Laboratory data

- C8H10CdO12 (P-1, Z = 1, 291 K, diffraction): cell volume V (measured) 310 Å³